formula	symmetry	case	functional	result	measured
Ti3TaAl2C2	#156	+0.75% biaxial strain in the (10-10) plane	DFT-PBEsol	volume per atom 14 Å3/atom	-
CaIrO3-type magnesium metagermanate	-	-	DFT (r2SCAN)	modulus of elasticity in shear 76.0 GPa; Young's modulus 201 GPa; Poisson's ratio 0.32; density ρ 5.29 g/cc; bulk modulus B 188 GPa; universal anisotropy factor AU 3.5	MgGeO3 (ilmenite, R-3): density = 4.97 g/cm³, bulk modulus = 187 GPa
VW2NbSi8	#123	-	PET-OMat-S (machine-learned potential)	lowest q = 0 optical phonon frequency ν_opt (minus sign if imaginary) 83.39 cm-1	-
eta-Ti4Cu2O (111) surface	-	-	RPBE	E_ads(H) from RPBE -0.99 eV; E_ads of CH3 (RPBE) -0.18 eV; E_ads(H) − E_ads(CH3) (RPBE) -0.81 eV	-